First-principles data

[DFT (r2SCAN)] MgPd5Ga2 (I4/mmm): theoretical electronic band gap = 0.00 eV
[hybrid DFT (HSE06)] monoclinic AuGe2Se2 (C2/m): theoretical electronic band gap = 0.00 eV
[hybrid DFT (HSE06)] monoclinic La2NiPtCu4 (Pm), 1 + 1 superlattice: theoretical electronic band gap = 0.00 eV
[DFT-LDA] orthorhombic GaAl2N3 (Immm): theoretical electronic band gap = 2.50 eV; vs lab value: GaAl2N3 (alloy, P63mc): band gap = 4.87 eV (film, optical transmittance and reflectance)
[r2SCAN+U] LiCuO2 (P21/c): theoretical electronic band gap = 0.86 eV
[HSE12] trigonal Hf2SnSe6 (P-31m): theoretical electronic band gap = 0.94 eV
[RPBE] Tm2S3 (Ia-3) (remark: 4f levels left out): theoretical electronic band gap = 2.45 eV; vs lab value: Tm2S3 (cubic): band gap = 2.43 eV
[WC] hexagonal Nb4InSnC2 (P-6m2): theoretical electronic band gap = 0.00 eV
[r2SCAN+rVV10] cuprous bromide-IV (P4/nmm): theoretical electronic band gap = 1.32 eV; vs lab value: CuBr (F-43m): band gap = 3.07 eV (1.6 K)
[hybrid DFT (HSE06)] orthorhombic La3AlO6 (Cmc21): theoretical electronic band gap = 5.80 eV
[hybrid DFT (HSE06)] orthorhombic CaThBr6 (Pmma): theoretical electronic band gap = 3.29 eV
[GW (G0W0 from r2SCAN)] ZnNiF6 (R-3): theoretical electronic band gap = 3.58 eV